Computed values

Na2TbTlPb4 (P4/mmm) by a learned potential, quasi-harmonic to first order, at constant pressure, on a structure that the potential relaxed and DFT didn't → C_p at 300 K (MLIP) 204.0 J/(mol K)
ω-Zr (P6/mmm) by GGA-PBEsol → 298.15 K entropy 38.88 J/(mol K); vs measured: Zr (hcp, P63/mmc): standard entropy = 38.9 J/(mol K) (298 K)
LaNiPt4 (P-6m2) by r²SCAN, harmonic, at constant volume → harmonic heat capacity at 298 K by r2SCAN 144.6 J/(mol K)
NbNi2Al (Fm-3m) by GGA-PBEsol → lowest optical phonon frequency at Γ (imaginary shown as negative) 116.0 cm^-1, direction-averaged CLTE at 300 K 11.30 ppm/K, mode-averaged Grüneisen parameter at T = 300 K 2.237, Cp (300 K) 96.64 J/(mol K), 298.15 K entropy 136.32 J/(mol K)
rock-salt KCl (Fm-3m) by GGA-PBE → direction-averaged CLTE at 300 K 39.38 ppm/K, mode-averaged Grüneisen parameter at T = 300 K 1.592, Cp (300 K) 51.42 J/(mol K), 298.15 K entropy 85.04 J/(mol K); vs measured: linear thermal expansion coefficient = 37 10⁻⁶/K (rocksalt, 293 K), Grüneisen parameter = 1.44 (300 K), heat capacity = 51.3 J/(mol K) (298.15 K, evaluated compilation), standard entropy = 19.8 cal/(mol K) (298 K, heat capacity integration)
stannite Cu2ZnGeS4 (I-42m) by GGA-PBEsol → lowest optical phonon frequency at Γ (imaginary shown as negative) 80.54 cm^-1, direction-averaged CLTE at 300 K 7.753 ppm/K, mode-averaged Grüneisen parameter at T = 300 K 0.962, Cp (300 K) 180.88 J/(mol K), 298.15 K entropy 238.88 J/(mol K)
C15 ScAl2 (Fd-3m) by GGA-PBEsol → lowest optical phonon frequency at Γ (imaginary shown as negative) 159.6 cm^-1, direction-averaged CLTE at 300 K 11.63 ppm/K, mode-averaged Grüneisen parameter at T = 300 K 1.526, Cp (300 K) 69.15 J/(mol K), 298.15 K entropy 75.54 J/(mol K)
cubic diamond (C), pressure: 9 GPa by GGA-PBEsol → direction-averaged CLTE at 300 K 0.906 ppm/K, mode-averaged Grüneisen parameter at T = 300 K 0.717, Cp (300 K) 6.099 J/(mol K), 298.15 K entropy 2.315 J/(mol K); vs measured: C (diamond, Fd-3m) at ambient pressure: linear thermal expansion coefficient = 1 10⁻⁶/K (below 500 C), Grüneisen parameter = 1.1 (derived from expansion, compressibility and heat capacity), heat capacity = 6.2 J/(mol K) (300 K, type IIa), standard entropy = 2.377 J/(mol K) (298 K)
NaCdSb (Pnma), temperature: 600 by self-consistent phonons (a learned potential corrected by r²SCAN, on DFT's structure as the potential relaxed it when warm) → minimum static SCPH frequency in the supercell at 600 K with a machine-learned potential corrected to r2SCAN 24 cm^-1, lowest static phonon frequency among unit-cell-doubling modes at 600 K from SCPH using an r²SCAN-corrected interatomic potential 24 cm^-1, static SCPH frequency of the lowest zone-center optical mode at 600 K using an r2SCAN-corrected MLIP 39 cm^-1, anharmonicity measure σ at 600 K from SCPH with an r2SCAN-corrected potential 0.42, vibrational free energy F_vib at T = 600 K (SCPH, r²SCAN-corrected ML potential) -230.6 meV atom⁻¹, vibrational entropy at 600 K by SCPH in a potential corrected to r2SCAN 185.7 J/(mol K)
B4 MgO by GGA-PBEsol → direction-averaged CLTE at 300 K 4.568 ppm/K, mode-averaged Grüneisen parameter at T = 300 K 0.564, Cp (300 K) 36.56 J/(mol K), 298.15 K entropy 30.08 J/(mol K); vs measured: MgO (Fm-3m): linear thermal expansion coefficient = 13.5 10⁻⁶/K (mean value), standard entropy = 6.4 cal/(mol K) (298 K, low-temperature heat capacity); MgO (NaCl structure, Fm-3m): Grüneisen parameter = 1.54 (thermodynamic); MgO (periclase, Fm-3m): heat capacity = 37.15 J/(mol K) (298 K)
AlB2-type NbB2, pressure: 4 GPa by PET-OMAD-S (machine-learned potential) → lowest optical phonon frequency at Γ (imaginary shown as negative) 412.2 cm^-1, direction-averaged CLTE at 300 K 8.079 ppm/K, α_⊥c(300 K) -0.155 ppm/K, CTE ∥ c at 300 K 24.55 ppm/K, mode-averaged Grüneisen parameter at T = 300 K 2.053, Cp (300 K) 50.01 J/(mol K); vs measured: NbB2 (P6/mmm) at ambient pressure: linear thermal expansion coefficient = 8 10⁻⁶/K, linear thermal expansion coefficient = 5.51 10⁻⁶/K (polycrystal, in the basal plane, 298 to 1023 K, high-temperature X-ray diffraction), linear thermal expansion coefficient = 9.21 10⁻⁶/K (polycrystal, along c, 298 to 1023 K, high-temperature X-ray diffraction); NbB2 (hexagonal, P6/mmm) at ambient pressure: heat capacity = 48 J/(mol K)
Na24BeTe7F12 (Amm2) by r²SCAN, quasi-harmonic to first order, at constant pressure, with the electrons' part, if any → r2SCAN isobaric heat capacity at 300 K 1060 J/(mol K)
ZrIr2Zn (Fm-3m) by GGA-PBEsol → lowest optical phonon frequency at Γ (imaginary shown as negative) 150.0 cm^-1, direction-averaged CLTE at 300 K 7.701 ppm/K, mode-averaged Grüneisen parameter at T = 300 K 2.034, Cp (300 K) 96.64 J/(mol K), 298.15 K entropy 140.12 J/(mol K)
Na3VO4 (Pnma) by a learned potential, harmonic, on a structure that the potential relaxed and DFT didn't → upper-to-lower edge frequency ratio of the lowest phonon band gap (machine-learning potential, 1 if no gap) 1.21, MLIP zero-point energy E_ZPE 62.9 meV atom⁻¹, vibrational entropy at 298 K from a machine-learning potential 179.2 J/(mol K); vs measured: Na3VO4 (phase not stated): standard entropy = 189.5 J/(mol K) (298 K)
CaAuCd (P-62m) by PET-OMAD, quasi-harmonic to first order, at constant pressure, on a structure that the potential relaxed and DFT didn't → C_p at 300 K (MLIP) 75.3 J/(mol K)
Au2Sc3F15 (P-1) by a learned potential, harmonic, at constant volume, on a structure that the potential relaxed and DFT didn't → harmonic heat capacity at 298 K by a learned potential 410 J/(mol K)
Sm2Au2Cd (P4/mbm) by PBEsol, harmonic → PBEsol vibrational entropy S_vib at 298 K 246.5 J/(mol K), lowest cell-doubling zone-boundary phonon frequency from PBEsol (imaginary frequencies given as negative) 25 cm^-1, ω_max(Γ) (PBEsol, no NAC) 142 cm^-1, mean vibrational frequency calculated with the PBEsol functional 85 cm^-1, ZPE (PBEsol) 15.8 meV atom⁻¹, upper bound over lower bound of the lowest phononic bandgap from DFT-PBEsol (taken as 1 without a gap) 1
beta1-NiZn, element: Zn by PET-OMAD, harmonic (on a structure that the potential relaxed and DFT didn't) → upper-to-lower edge frequency ratio of the lowest phonon band gap (machine-learning potential, 1 if no gap) 1, MLIP zero-point energy E_ZPE 34.4 meV atom⁻¹, vibrational entropy at 298 K from a machine-learning potential 59.8 J/(mol K), harmonic heat capacity at 298 K by a learned potential 46.4 J/(mol K), average vibrational frequency of Zn from a machine-learning potential 181 cm^-1, 1D u_rms (Zn, 298 K, ML potential) 0.073 Å
Lu5YCu4 (P4/mmm), element: Y by a learned potential, harmonic, on a structure that the potential relaxed and DFT didn't → upper-to-lower edge frequency ratio of the lowest phonon band gap (machine-learning potential, 1 if no gap) 1, MLIP zero-point energy E_ZPE 18.5 meV atom⁻¹, vibrational entropy at 298 K from a machine-learning potential 448 J/(mol K), average vibrational frequency of Y from a machine-learning potential 110 cm^-1, 1D u_rms (Y, 298 K, ML potential) 0.099 Å
NaPb2SbTe4 (C2/m) by a learned potential, harmonic, at constant volume, on a structure that the potential relaxed and DFT didn't → harmonic heat capacity at 298 K by a learned potential 196.0 J/(mol K)
CsNi3O6 (R-3), double counting: following, kelvin: 600 by PBEsol+DMFT at 600 K → magnetic-ion share of the DMFT DOS at the gap edge where that share is smaller (0 if gapless or if a wide band sets the gap) 0.0 %, electronic heat capacity coefficient by DMFT 31 mJ/(mol K²)
MgGeSe3 (R-3) by PET-OMAD-S (machine-learned potential) → lowest optical phonon frequency at Γ (imaginary shown as negative) 73.56 cm^-1, direction-averaged CLTE at 300 K 10.94 ppm/K, mode-averaged Grüneisen parameter at T = 300 K 1.119, Cp (300 K) 119.50 J/(mol K), 298.15 K entropy 175.35 J/(mol K)
(H3O)UO2(PO4) (P21/c) by PET-OMat, harmonic, on a structure that the potential relaxed and DFT didn't → upper-to-lower edge frequency ratio of the lowest phonon band gap (machine-learning potential, 1 if no gap) 1.1, MLIP zero-point energy E_ZPE 131.4 meV atom⁻¹, vibrational entropy at 298 K from a machine-learning potential 204 J/(mol K)
TlScSe2 (R-3m) by r²SCAN+rVV10, harmonic → ratio of the upper to the lower edge of the first phononic band gap (r2SCAN with van der Waals correction, 1 if gapless) 1, zero-point energy (ZPE) calculated with r2SCAN 23.2 meV atom⁻¹, vibrational entropy S_vib at 298 K (r2SCAN) 170.4 J/(mol K)
Ti2TaGe2 (P4/mbm), element: Ge by PBEsol, harmonic, at constant volume → PBEsol harmonic phonon heat capacity C_V at 298 K 114.0 J/(mol K)
BeCu (R-3m) by GGA-PBEsol → direction-averaged CLTE at 300 K 13.20 ppm/K, mode-averaged Grüneisen parameter at T = 300 K 1.696, Cp (300 K) 42.18 J/(mol K), 298.15 K entropy 44.78 J/(mol K)
BaAlGeH (P3m1) by PET-OMAD-S (machine-learned potential) → direction-averaged CLTE at 300 K 15.20 ppm/K, mode-averaged Grüneisen parameter at T = 300 K 1.327, Cp (300 K) 77.56 J/(mol K), 298.15 K entropy 111.48 J/(mol K)
GeSi3 (P3m1) by GGA-PBEsol → lowest optical phonon frequency at Γ (imaginary shown as negative) 82.73 cm^-1, direction-averaged CLTE at 300 K 2.900 ppm/K, α_⊥c(300 K) 2.743 ppm/K, CTE ∥ c at 300 K 3.213 ppm/K, mode-averaged Grüneisen parameter at T = 300 K 0.455, Cp (300 K) 83.24 J/(mol K)
Li2TmTl5 (P4/mmm) by PBEsol, quasi-harmonic to first order, at constant pressure → molar heat capacity C_p at 300 K using the PBEsol functional 204.8 J/(mol K)
TaPdAu (Pnma) by a learned potential, quasi-harmonic to first order, at constant pressure, on a structure that the potential relaxed and DFT didn't → C_p at 300 K (MLIP) 73.5 J/(mol K)
Li9Cr2F15 (P-3) by harmonic phonons (r²SCAN+U, with PBEsol+U's Born charges) → upper limit over lower limit of the lowest-frequency gap in the r2SCAN+U phonon spectrum (set to 1 without a gap) 1, phonon zero-point energy E_ZP from r2SCAN with a Hubbard U correction 61.2 meV atom⁻¹, r2SCAN+U vibrational entropy S_vib at 298 K 491 J/(mol K), phonon heat capacity at 298 K in the harmonic approximation (r2SCAN+U) 517 J/(mol K)
GaSb-I by GGA-PBEsol → direction-averaged CLTE at 300 K 6.408 ppm/K, mode-averaged Grüneisen parameter at T = 300 K 0.724, Cp (300 K) 47.78 J/(mol K), 298.15 K entropy 77.46 J/(mol K); vs measured: linear thermal expansion coefficient = 6.1 10⁻⁶/K (cubic, single crystal, 300 K), Grüneisen parameter = 0.75 (high-temperature value, thermal expansion), heat capacity = 47.8 J/(mol K) (300 K, listed as cv), standard entropy = 18.18 cal/(mol K) (298.15 K)